FeCo₅Ni₂ (No. 139) by r2SCAN with spin–orbit coupling -> spin magnetisation 1.79 T
YbIn2Se4 (Cccm) by r2SCAN+rVV10 -> rms displacement along one axis at 0 K (Yb) 0.042 Å, rms displacement along one axis at 0 K (In) 0.043 Å, rms displacement along one axis at 0 K (Se) 0.046 Å
VSiF₆ (No. 148) by r2SCAN+U -> electrons per atom (filled shells, V 3d) 3.4, band centre from the valence band top (filled shells, V 3d) -0.53 eV, electrons per atom (filled shells, Si 3p) 0.6, band centre from the valence band top (filled shells, Si 3p) -8.97 eV, electrons per atom (filled shells, F 2p) 5.6, band centre from the valence band top (filled shells, F 2p) -6.65 eV
Ca5MnBr12 (C2/m) by r2SCAN+U+rVV10 -> Curie Weiss temperature -0.23 K
RbScO₂ (No. 194) by r2SCAN -> density 4.61 g/cm³, energy above competing phases -25 meV/atom, cohesive energy 5.54 eV/atom
ScIn₃ on an AlGaN₂(000-1) substrate by r2SCAN with HSE06 band edges (remark: this method failed its lab check) -> electron barrier 1.39 eV, hole barrier 2.79 eV
Li4TiSe4 (I-42m) by HSE06 -> calculated least direct gap 3.40 eV, calculated band gap with spin-orbit coupling 2.89 eV
Ba₃V₂Se₈ (No. 166), n-type conduction by r2SCAN with spin–orbit coupling (remark: The undoped crystal's own electrons and holes change the coefficient by 10 μV/K or more up to 10¹⁹ per cm³ at 900 K, and the second set's often at heavier doping and lower temperature too. Those values, of which some even have their sign reversed, hang on the gap, and on giving electrons and holes the same relaxation time. r2SCAN usually makes a gap too narrow. HSE06 gives these bands a gap of 1.50 eV) -> Seebeck coefficient at 600 K (doping 1e+18 per cm³) -733 μV/K, Seebeck coefficient at 600 K (doping 1e+19 per cm³) -542 μV/K, Seebeck coefficient at 600 K (doping 1e+20 per cm³) -344 μV/K, Seebeck coefficient at 600 K (doping 1e+21 per cm³) -142 μV/K
zinc blende MgSe (No. 216), +2.4% biaxial strain in the (111) plane by r2SCAN -> static dielectric constant 7
BaNiS₂ (No. 129) by r2SCAN+rVV10 -> volume 22 Å³/atom [measured: volume = 21.82 Å³/atom (diffraction)]
Zr₂Mo₂C₃ (No. 12) by r2SCAN -> shear modulus 115 GPa, Young's modulus 294 GPa
Na₂AuCl (No. 225) by EV93 -> mean electronic relative permittivity 4.321, long-wavelength refractive index (mean over directions) 2.079, birefringence (extraordinary less ordinary index) 0.000
La₄SnAs₂Se (No. 10) by r2SCAN+rVV10 -> absorption of a small sphere in water (400 to 700 nm) 13 μm²/μm³, absorption of a small sphere in water (700 to 1350 nm) 8.2 μm²/μm³
NaB(OH)₄ (No. 19) by r2SCAN -> calculated least direct gap 6.00 eV
CuC₈H₁₆S₄I (No. 79) by r2SCAN+rVV10 -> gap slope with pressure 5.7 meV/GPa, calculated gap slope with log volume -0.08 eV, calculated least direct gap slope with log volume -0.21 eV, hydrostatic bulk modulus 14.5 GPa
Hf₂Pd₃Hg (No. 99) by r2SCAN -> states at the Fermi level per eV per atom of its element (Hf 5d) 0.57, states at the Fermi level per eV per atom of its element (Pd 4d) 0.10, states at the Fermi level per eV per atom of its element (Hg 5d) 0.018
RbAg2TeCl8 (P-1) by HSE06 -> calculated band gap 0.2 eV
B1 NdS by r2SCAN -> electrons per atom (filled shells, Nd 5d) 2.2, electrons per atom (filled shells, S 3p) 4.6, band centre from the Fermi level (filled shells, S 3p) -5.05 eV
F-43m BeTe(110) on F-43m AlAs(110) by r2SCAN+rVV10 -> valence offset (film less substrate) 0.31 eV
Sr₂ZnAs₂ (No. 36), n-type conduction by r2SCAN with spin–orbit coupling (remark: The undoped crystal's own electrons and holes change the coefficient by 10 μV/K or more up to 10¹⁸ per cm³ at 900 K, and the second set's often at heavier doping and lower temperature too. Those values hang on the gap, and on giving electrons and holes the same relaxation time. r2SCAN usually makes a gap too narrow. HSE06 gives these bands a gap of 1.12 eV) -> highest power factor over relaxation time (with a coefficient of at least 100 microvolt per K, 300 K) 1.5 ×10¹⁰ W/(m K² s), highest power factor over relaxation time (with a coefficient of at least 100 microvolt per K, 600 K) 9.9 ×10¹⁰ W/(m K² s), highest power factor over relaxation time (with a coefficient of at least 100 microvolt per K, 900 K) 20 ×10¹⁰ W/(m K² s)
Cs₂NbBr₅Cl (No. 107) by r2SCAN+rVV10 -> electron density of states mass 2.9 m_e, effective density of conduction states at 300 K 1.3e+20 per cm³, distance to the next conduction band of its spin 0.06 eV, hole mass 19 m_e, hole density of states mass 8.3 m_e, effective density of valence states at 300 K 6e+20 per cm³
W4Si3 (P4/nmm) by r2SCAN -> formation energy -0.2 eV/atom
Na2PdSe2 (Cmc21), holes by r2SCAN with spin–orbit coupling (remark: The undoped crystal's own electrons and holes change the coefficient by 10 μV/K or more up to 10¹⁹ per cm³ at 900 K, and the second set's often at heavier doping and lower temperature too. Those values, of which some even have their sign reversed, hang on the gap, and on giving electrons and holes the same relaxation time. r2SCAN usually makes a gap too narrow. HSE06 gives these bands a gap of 1.54 eV) -> Seebeck coefficient at 600 K (doping 1e+18 per cm³) 710 μV/K, Seebeck coefficient at 600 K (doping 1e+19 per cm³) 520 μV/K, Seebeck coefficient at 600 K (doping 1e+20 per cm³) 327 μV/K, Seebeck coefficient at 600 K (doping 1e+21 per cm³) 166 μV/K
MnNiSn (No. 216) by PET-OMat-S (machine-learned potential) -> bulk modulus 94 GPa